DFT results

Formula; Symmetry; Case; Method; Remark; ω_max(Γ) [1/cm]; observed
Suzuki phase Li6MgBr8; -; -; r2SCAN meta-GGA; without LO-TO splitting; 356; -
antiperovskite Ti3InC; Pm-3m; -; DFT (PBEsol); without LO-TO splitting; 662; -
HfWVC2; R3m; -; DFT (PBEsol); without LO-TO splitting; 678; -
orthorhombic Ca2CdP2; Cmc2_1; -; r2SCAN meta-GGA; without LO-TO splitting; 295; -
Hf2GeSiO8; Cmm2; -; PET-OMat-S (machine-learned potential); without LO-TO splitting; 816; -
rocksalt tantalum monocarbide; -; -; DFT-LDA; without LO-TO splitting; 568; -
hcp Re; P63/mmc; +2.4% biaxial strain in the (0001) plane, other dimensions held; r2SCAN meta-GGA; without LO-TO splitting; 100; -
MoP; P-6m2; -; DFT (PBEsol); without LO-TO splitting; 411; highest zone-centre phonon 409 cm⁻¹ (single crystal, Raman at room temperature)
rhombohedral rubidium germanium chloride (RbGeCl3); R3c; -; r2SCAN+rVV10; without LO-TO splitting; 314; -
orthorhombic MnPtTe2; Imm2; -; PET-OMat-S (machine-learned potential); without LO-TO splitting; 181; -
tetragonal ordered PdGe0.5Si0.5; P4/mmm; -; r2SCAN meta-GGA; without LO-TO splitting; 323; -
tetragonal aluminum thiophosphate (AlPS4); I-4; -; PET-OMat-S (machine-learned potential); without LO-TO splitting; 524; -
tetragonal Cd2BeSeTe2; I-4m2; -; DFT (PBEsol); without LO-TO splitting; 451; -
rhombohedral Sr2LuSbO6; R-3; -; r2SCAN meta-GGA; without LO-TO splitting; 766; -
rhombohedral HgZnSSe; R3m; -; DFT (PBEsol); without LO-TO splitting; 271; -
layered LiRhO2; R-3m; +1.6% uniaxial strain along [11-20], other dimensions held; PET-OMat-S (machine-learned potential); without LO-TO splitting; 491; -